First-principles data

ZrVFe4 in F-43m by r2SCAN → local magnetic moment on Zr -0.53 Bohr magnetons, local magnetic moment on V -2.38 Bohr magnetons, local magnetic moment on Fe 2.48 Bohr magnetons
KPbRhO4 in Imma by HSE06 → calculated band gap 1.56 eV
AgAu2In2 in P4/mbm by r2SCAN → reflectance at 450 nm 82 %, reflectance at 550 nm 83 %, reflectance at 633 nm 83 %, reflectance at 650 nm 83 %
Mg2Si2As3P in C2 by r2SCAN → magnetization M 0.00 μB/atom
B8O in Cm, (010) face by r2SCAN → surface IP 4.75 eV
Ba6Ge2NF in P21/c, electrons as charge carriers by HSE06+SOC → peak τ-scaled power factor σS²/τ at 300 K 5.0 ×10¹⁰ W/(m K² s), peak τ-scaled power factor σS²/τ at 600 K 14 ×10¹⁰ W/(m K² s), peak τ-scaled power factor σS²/τ at 900 K 25 ×10¹⁰ W/(m K² s)
Li2MnV2S6 in C2/m by r2SCAN+SOC → spin-only magnetisation 0.43 T
InGa3N3Sb in Cm by r2SCAN → density ρ 6.336 g cm⁻³, average nearest-neighbour interatomic distance 2.066 Å, unit cell dimension a 12.39 Å, cell parameter along the b axis 3.156 Å, lattice constant c 8.861 Å, β angle of the conventional unit cell 132.5 deg
TlSeO4 in R-3 by r2SCAN → m_e* (∥ ab) 0.70 m₀, electron mass parallel to the c-axis 0.95 m₀
ScRhP in Pnma by r2SCAN → G 94.5 GPa, E 240 GPa, Poisson's ratio (μ) 0.27, density ρ 6.56 g cm⁻³, bulk modulus B 175 GPa, universal anisotropy index A^U 0.10
SrCa2MgRh in P4/mmm by r2SCAN → 4d orbital population per Rh atom (occupied states) 9.1, band center ε_4d − E_F of occupied Rh states -1.95 eV
Y2Mg3In in Fmmm by r2SCAN → C44 41.0 GPa, C55 34.0 GPa, C66 34.0 GPa
ZnMnGeO4 in Pnma, for T = 300 K by r2SCAN+U → median mean free path of heat-carrying phonons 25 nm, median group velocity of heat-carrying phonons 2.9 km s⁻¹, median relaxation time τ of the heat carriers 6.5 ps
Pt5Si2 in I4/m by r2SCAN → enthalpy of formation -0.69 eV per atom
Sr2Zn3 in Cmcm by r2SCAN → K_0 31 GPa
PdSeO4 (palladium(II) selenate) in C2/c by r2SCAN → vibrational frequency with the highest IR intensity 764 cm⁻¹, intensity of the strongest IR band 780 km/mol, total infrared absorption intensity 2948 km/mol, max. polar LO freq. 858 cm⁻¹
Na2TlGdI6 in C2 by r2SCAN+rVV10 shifted to the HSE06 gap → refractive index along the a axis at 589 nm 1.94, index of refraction along b at a wavelength of 589 nm 1.96, n(589 nm, E ⊥ ab) 1.97
monoclinic tungsten diphosphide, applied [010]–[100] shear of +2.25% by TM → calculated band gap 0.00 eV [expt.: unstrained WP2 (Cmc21): band gap 0 eV (a metal, no gap)]
CaCr4O8 in R-3m by r2SCAN+U → Ca 3d partial density of states at the Fermi level per eV per Ca atom 0.014, Cr 3d partial density of states at the Fermi level per eV per Cr atom 0.61, O 2p partial density of states at the Fermi level per eV per O atom 0.19
CsCl-type LaZn in Pm-3m by HSE06 → density of states within about 0.2 eV of the Fermi energy 0.848 states/eV per atom, mean magnitude of the group velocity on the Fermi surface 4.416 10⁵ m/s
V7W6 in R-3m, (10-11) face, 4.2 Å thin film by HSE06 → work function Φ 4.24 eV
Rb2HgPuCl6 in P-1 by r2SCAN+rVV10 → electron effective mass m* 16.00 m₀
In4Al3P6Sb in Cm by PBEsol → volume per atom 24.2 Å3/atom
PdB in P-3m1 by PET-OMAD-S (machine-learned potential) → volume per atom 10.8 Å3/atom